| Formula | Space group | Case | Method | Remark | Result | measured |
|---|---|---|---|---|---|---|
| CaMn5Cl12 | C2/m | - | r2SCAN+U+rVV10 | - | energy above the convex hull 12 meV per atom; theoretical density 2.90 g cm⁻³ | - |
| NiS (111) surface | No. 225 | no spin | DFT (r2SCAN) | - | E_surf 0.46 J m-2 | - |
| AgAl3Au4Ca2 | No. 115 | - | DFT (r2SCAN) | - | DOS(E_F) 0.41 per eV per atom | - |
| InNi2SbTi2 | No. 122 | - | hybrid DFT (HSE06) | - | calculated smallest direct band-gap energy E_g,dir 0.59 eV; calculated SOC-corrected band gap 0.59 eV; calculated smallest direct gap including spin–orbit coupling (SOC) 0.59 eV | - |
| F | R-3m | - | vdW-DF-cx | - | volume per atom 16.4 A^3/atom | - |
| trigonal BiF3 | - | - | r2SCAN shifted to the HSE06 gap | - | n_o(589 nm) 1.90; refractive index along the c axis at 589 nm 1.91 | BiF3 (phase not stated): refractive index = 1.74 (at 589 nm) |
| La2TeSeH2 | P-6m2 | - | PET-OMat-S (machine-learned potential) | - | second-order elastic constant C44 43.46 GPa; isotropic Poisson ratio (VRH) 0.232; isotropic aggregate V_P 4.327 km/s; polycrystalline transverse sound velocity 2.556 km/s; θ_D^el 303.5 K | - |
| chalcopyrite MgP2Si | No. 122 | - | DFT (r2SCAN) | - | ΔH_f -0.53 eV per atom | - |
| B8F32Ga7Lu | No. 121 | - | hybrid DFT (HSE06) | - | calculated E_g 1.53 eV | - |
| Fe2SiO4 | Pnma | - | rVV10 | - | ΔH_f -1.78 eV per atom | formation enthalpy = -1480 kJ/mol (298.15 K, HF solution calorimetry) |
| Ti3VFe4 | P4/mmm | - | DFT (r2SCAN) | - | magnetization M 0.28 μB per atom | - |
| La5PdRu2 | No. 140 | - | DFT (r2SCAN) | - | mean Bader basin volume V_Bader of La 25.6 Å^3; mean Bader basin volume V_Bader of Ru 26.7 Å^3; mean Bader basin volume V_Bader of Pd 34.4 Å^3 | - |
| MoVS2Se2 | Pm | - | PBEsol+DMFT | - | max. long-lived d moment (PM state) 0.514 μ_B; max. instantaneous d moment 1.847 μ_B | - |
| monoclinic HfO2 | - | In on the Hf site paired with the Li interstitial | PBE0 | some electrons of In_Hf–Li_i(-2) may be the host's own | trap level E_t − E_v (0/2-) 5.93 eV | - |
| Sr2GeSe4 | Ama2 | electrons | HSE06 with spin–orbit coupling | - | Seebeck coefficient α for a doping density of 1e+18/cm³ at room temperature -387 μV K⁻¹; Seebeck coefficient α for a doping density of 1e+19/cm³ at room temperature -198 μV K⁻¹; Seebeck coefficient α for a doping density of 1e+20/cm³ at room temperature -62 μV K⁻¹ | - |
| FeLa3MnS7 | No. 173 | - | DFT (r2SCAN) | - | ΔH_f -1.89 eV per atom | - |
| BaCuO8S2 | No. 2 | - | DFT (r2SCAN) | without LO-TO splitting | maximum zone-center phonon frequency (no LO-TO splitting) 1166 cm⁻¹ | - |
| Ag2La3Si4Zn2 | No. 71 | - | DFT (r2SCAN) | - | interband ε_2 at 0.5 eV 29; interband ε_2 at 0.75 eV 27; interband ε_2 at 1 eV 21; interband ε_2 at 1.25 eV 21; interband ε_2 at 1.5 eV 20; interband ε_2 at 2 eV 21 | - |
| ordered Ga1.5Al0.5NP | No. 35 | - | hybrid DFT (HSE06) | - | calculated E_g 0.35 eV | - |
| AgMg2Pt | No. 123 | - | optB88-vdW | - | calculated E_g 0.00 eV | - |
| Cu2NiF6 | C2/m | - | r2SCAN+U | - | single-crystal elastic constant C44 56.9 GPa; single-crystal elastic constant C55 46.5 GPa; single-crystal elastic constant C66 20.5 GPa; single-crystal elastic constant C15 3.4 GPa; single-crystal elastic constant C25 1.0 GPa; single-crystal elastic constant C35 15.0 GPa | - |
| AlZnZr2 | No. 123 | - | DFT (r2SCAN) | - | single-crystal elastic constant C11 116 GPa; single-crystal elastic constant C12 114 GPa; single-crystal elastic constant C13 96.2 GPa; single-crystal elastic constant C33 134 GPa; single-crystal elastic constant C44 88.2 GPa; single-crystal elastic constant C66 42.5 GPa | - |
| α-Ge3N4 | - | Lu on the Ge site | the study of a defect (r2SCAN, along one configuration coordinate) | - | full width at half-maximum (FWHM) of the defect-related PL band at room temperature 0.51 eV; Huang-Rhys factor of the defect 9.9 | - |
| Al9Gd2Ir3 | No. 63 | - | DFT (r2SCAN) | - | mean Bader basin volume V_Bader of Gd 17.3 Å^3; mean Bader basin volume V_Bader of Ir 38.0 Å^3; mean Bader basin volume V_Bader of Al 9.4 Å^3 | - |
| Co2FePt8 | No. 12 | - | DFT (r2SCAN) | - | magnetization M 0.93 μB per atom | - |
| SrYAuS3 | P21/m | - | DFT (r2SCAN) | - | electric field gradient V_zz at Sr 2.82 ×10²¹ V/m²; EFG asymmetry parameter η at the Sr site 0.17; absolute value of the nuclear quadrupole coupling constant of strontium 20.8 MHz; highest ν_NQR(Sr) 3.46 MHz; electric field gradient V_zz at Y 1.16 ×10²¹ V/m²; EFG asymmetry parameter η at the Y site 0.43 | - |
| As4Ba3Bi | No. 71 | +1.5% uniaxial strain along [001] | HISS | - | energy difference ΔE with respect to the unstrained lattice 1.183 meV per atom; longitudinal stress in uniaxial tension (+) or compression (−) 0.764 GPa | - |
| RbAcNb2O7 | P4/mmm | - | r2SCAN shifted to the HSE06 gap | - | n_o(589 nm) 2.04; refractive index along the c axis at 589 nm 2.07 | - |
| C2N4Si | No. 224 | - | r2SCAN+rVV10 | - | volume per atom 20.9 A^3/atom | - |
| fcc Pb(100) contact to tetragonal Ag2BaGeS4(001) | - | - | r2SCAN+rVV10 with HSE06 band edges | this method failed a lab check: a barrier's change between two metals on one substrate | Φ_Bn 0.361 eV; Φ_Bp 1.27 eV | - |
| ordered Mg0.5Hg0.5S | No. 141 | - | BEEF-vdW | - | density of states within about 0.2 eV of the Fermi energy 0.161 states/eV per atom | - |
| C20H20F6O4PS12 | No. 2 | -1.5% uniaxial strain along [010] | rVV10 | - | volume per atom 11.7 A^3/atom | unstrained C20H20F6O4PS12 (P-1): volume = 12.20 Å³/atom (293 K, diffraction) |